DFT results

Within r2SCAN, RbKCdO2 in I4mm (remark: without LO-TO splitting) is found to have a highest Γ-point phonon frequency of 634 cm⁻¹.
Within r2SCAN, hexagonal intermetallic La$_3$Ir$_2$PtZn$_3$ in P$\bar{6}$2m is found to have an average Bader charge of La of 1.44 e, an average Bader charge of Ir of -1.60 e, an average Bader charge of Pt of -1.42 e and an average Bader charge of Zn of 0.10 e.
monoclinic yttrium holmium cesium selenide (Y$_2$HoCs$_3$Se$_6$) in C2/m was studied in HSE06, where its largest local magnetic moment (spin contribution) equals 3.943 Bohr magnetons.
AcScPuO6 in P-31c was studied in r2SCAN+U, where its magnetic moment equals 0.22 Bohr magnetons per atom.
Zn2HgSe3 in I212121 was studied in OFR2, where its V/N equals 21.9 Å^3/atom.
Nd2Te3 in Pnma was studied in PBE0 (remark: 4f levels left out), where its calculated band-gap energy equals 1.00 eV. When Nd2Te3 (phase not stated) is measured, the band gap is 0.8 eV.
rhombohedral LaAlO3 in R-3c (temperature: 300, grain: 20) was studied in Boltzmann equation in PET-MAD, on a structure that the potential relaxed and DFT didn't, where its wave-like tunneling fraction of κ$_L$ at 300 K from the Boltzmann transport equation with a machine learning potential equals 6.88 %, its four-phonon scattering rate normalized to the total rate for heat-carrying phonons at 300 K (BTE with MLP force constants) equals 6.6 %, its phonon MFP at 50% of cumulative κ$_L$ at 300 K from the Boltzmann transport equation with an MLIP equals 5.1 nm, its phonon thermal conductivity along a at 300 K from the BTE with MLIP force constants equals 11.25 W/(m K), its b-axis lattice thermal conductivity at 300 K (machine-learned interatomic potential, phonon BTE) equals 11.25 W/(m K) and its phonon thermal conductivity along the c axis at 300 K from the BTE with an ML potential equals 12.95 W/(m K). In experiments on LaAlO3 (R-3c), the thermal conductivity is 11.5 W/(m K) (295 K, dc heated bar) and the thermal conductivity is 9 W/(m K) (295 K).
orthorhombic LiCuVO$_4$ was studied in r2SCAN and HSE06, where its highest longitudinal-optic (LO) polar mode frequency equals 963 cm⁻¹.
hexagonal yttrium rhodium phosphide (YRh$_6$P$_4$) in P$\bar{6}$ was studied in r2SCAN, where its ω$_p$ equals 2.11 eV, its Fermi-surface rms average of v$_F$ equals 2.57 ×10⁵ m/s, its electrical resistivity times electron MFP equals 31.3 ×10⁻¹⁶ Ω m², its minimum plasma energy ħω_p equals 1.46 eV, its maximum plasma frequency equals 3.02 eV and its best-axis ρλ equals 16.4 ×10⁻¹⁶ Ω m².
cubic intermetallic BaMg$_{13}$ in Fm$\bar{3}$c was studied in r2SCAN, where its interband contribution to ε$_2$ at 3 eV equals 4.2 and its interband contribution to ε$_2$ at 5 eV equals 0.96.
orthorhombic potassium lithium vanadium selenide (K$_2$LiVSe$_4$) in Fddd was studied in r2SCAN+rVV10, where its Se-site V$_{zz}$ equals 3.44 ×10²¹ V/m² and its selenium electric field gradient (EFG) asymmetry parameter equals 0.36.
Within r2SCAN+rVV10, La5Al4Br4 in I4/mcm is found to have a worst-axis resistivity scaling figure of merit ρ$_0$ × λ of 52.6 ×10⁻¹⁶ Ω m².
Within HSE06 with spin–orbit coupling, electrons in stannite Cu2ZnGeS4 in I-42m is found to have a thermoelectric power (TEP) at 600 K with doping of 1e+18 per cubic centimetre of -421 μV/K, a thermoelectric power (TEP) at 600 K with doping of 1e+19 per cubic centimetre of -240 μV/K, a thermoelectric power (TEP) at 600 K with doping of 1e+20 per cubic centimetre of -131 μV/K and a thermoelectric power (TEP) at 600 K with doping of 1e+21 per cubic centimetre of -53 μV/K.
cubic intermetallic CaScHg$_2$ in Fm$\bar{3}$m was studied in r2SCAN, where its bulk modulus equals 62 GPa.
orthorhombic yttrium iridium germanide (Y$_4$IrGe$_3$) in Pmm2 was studied in r2SCAN, where its interband contribution to ε$_2$ at 3 eV equals 13 and its interband contribution to ε$_2$ at 5 eV equals 8.6.
trigonal intermetallic Hf$_2$Ni$_6$Al in P$\bar{3}$m1 was studied in r2SCAN, where its Hf-site V$_{zz}$ equals 5.20 ×10²¹ V/m², its hafnium electric field gradient (EFG) asymmetry parameter equals 0.00, its absolute value of eQV_zz/h at the hafnium nucleus equals 423 MHz, its highest Hf NQR frequency equals 90.7 MHz, its Ni-site V$_{zz}$ equals -2.27 ×10²¹ V/m² and its nickel electric field gradient (EFG) asymmetry parameter equals 0.53.
Within r2SCAN, monoclinic Na$_2$ZnGeO$_4$ in Pc (at 600 K) is found to have a κ$_L$ along a of 3.3 W/(m K), a phonon thermal conductivity along b of 2.6 W/(m K) and a lattice thermal conductivity along the c axis of 3.6 W/(m K).
monoclinic Ga$_2$Te$_2$Se in Cc was studied in r2SCAN+rVV10 and r2SCAN (remark: signs depend on the cell's orientation), where its piezoelectric constant d31 equals 0.2 pC/N, its piezoelectric constant d32 equals -3.8 pC/N, its piezoelectric constant d33 equals 3.8 pC/N and its piezoelectric constant d35 equals -1.9 pC/N.
orthorhombic intermetallic FrRbAu$_2$ in Amm2 was studied in r2SCAN, where its Au–Au nearest-neighbor distance equals 2.90 Å, its shortest Rb–Au bond length equals 3.50 Å and its shortest Fr–Au bond length equals 3.63 Å.
Within r2SCAN, ScNiAl in P-62m is found to have a bulk modulus of 117 GPa.
hexagonal Ti$_4$GaSiN$_2$ in P$\bar{6}$m2 was studied in r2SCAN, where its C$_{11}$ equals 313 GPa, its C$_{12}$ equals 92.0 GPa, its C$_{13}$ equals 124 GPa, its C$_{33}$ equals 328 GPa and its C$_{44}$ equals 144 GPa.
Within SevenNet-0 (machine-learned potential), monoclinic indium gallium aluminum nitride (InGaAlN$_3$) in Cm is found to have a V/N of 12.6 Å^3/atom.
Within r2SCAN+rVV10, LiTlZnTe2 in C2/m is found to have a mean atoms-in-molecules (AIM) basin volume for Li of 3.8 Å³, a mean atoms-in-molecules (AIM) basin volume for Tl of 32.7 Å³, a mean atoms-in-molecules (AIM) basin volume for Zn of 17.0 Å³ and a mean atoms-in-molecules (AIM) basin volume for Te of 43.8 Å³.
rhombohedral sodium indium oxide (NaInO$_2$) in R$\bar{3}$m was studied in PBEsol, where its G$_{VRH}$ equals 58.32 GPa, its VRH Young's modulus equals 146.2 GPa, its c$_{11}$ equals 221.8 GPa, its c$_{12}$ equals 74.73 GPa and its c$_{13}$ equals 44.78 GPa.
monoclinic intermetallic Sc$_8$NiGa$_2$ in C2/m was studied in r2SCAN, where its ω$_p$ equals 1.46 eV, its Fermi-surface rms average of v$_F$ equals 1.46 ×10⁵ m/s, its electrical resistivity times electron MFP equals 35.6 ×10⁻¹⁶ Ω m², its minimum plasma energy ħω_p equals 1.02 eV, its maximum plasma frequency equals 1.85 eV and its best-axis ρλ equals 23.4 ×10⁻¹⁶ Ω m².
NaVSi$_2$O$_6$ pyroxene was studied in MS2, where its E$_f$ equals -2.67 eV atom⁻¹.
orthorhombic barium calcium iridium germanide (Ba$_2$CaIr$_4$Ge$_4$) in Cmcm was studied in r2SCAN, where its density of states at the Fermi energy equals 0.46 per eV per atom.
orthorhombic lithium vanadium fluoride (Li$_2$VF$_4$) in Imma was studied in r2SCAN+U, where its CBM effective mass equals 0.71 m0.
Within r2SCAN, tetragonal intermetallic Ti$_3$Co$_2$Ga in P4/mmm is found to have a Co-site V$_{zz}$ of 1.39 ×10²¹ V/m², a cobalt electric field gradient (EFG) asymmetry parameter of 0.00, an absolute value of eQV_zz/h at the cobalt nucleus of 14.1 MHz, a highest Co NQR frequency of 3.03 MHz, a Ga-site V$_{zz}$ of -3.27 ×10²¹ V/m² and a gallium electric field gradient (EFG) asymmetry parameter of 0.00.
orthorhombic intermetallic La$_5$AgZn$_2$ in Ibam was studied in r2SCAN, where its Zn-site V$_{zz}$ equals 4.04 ×10²¹ V/m², its zinc electric field gradient (EFG) asymmetry parameter equals 0.45, its absolute value of eQV_zz/h at the zinc nucleus equals 11.9 MHz and its highest Zn NQR frequency equals 3.45 MHz.
Within r2SCAN+rVV10, IrH2F6 in P21/c is found to have a mean local plus induced spin moment per Ir atom of 1 Bohr magnetons.
Within r2SCAN, tetragonal intermetallic Ti$_4$Nb$_3$Al in P4/mmm (remark: metallic, and in good metals electrons carry most of the heat) is found to have a Pugh's ductility index (B/G) of 3.14, a longitudinal sound velocity of 5.35 km s⁻¹, a transverse acoustic velocity of 2.53 km s⁻¹, a mean sound velocity v$_m$ of 2.85 km s⁻¹, a θ$_D$ of 328 K and a κ$_L$,min of 0.87 W/(m K).